Formula & Space group & Functional & Volume [Å³ per atom] & experiment \\
\hline
Rh4Pt & Immm & r²SCAN & 14.0 & - \\
Ca₅Cu₄ & P2₁/c & r²SCAN & 25.3 & - \\
HfZrTiNi₂Pd₂As₄ & Pm & r²SCAN & 16.6 & - \\
CoNi₂Pt₆ & P-1 & r²SCAN & 14.0 & - \\
RbInCrBr6 & P312 & r2SCAN+U+rVV10 & 34.7 & - \\
SrIr3P2 & C2/m & r²SCAN & 16.3 & - \\
Ba₂PCl & R-3m & r2SCAN+rVV10 & 34.8 & volume 35.15 Å³/atom (diffraction) \\
TaAg & Cmme & MACE-MPA-0 (machine-learned potential) & 18.1 & - \\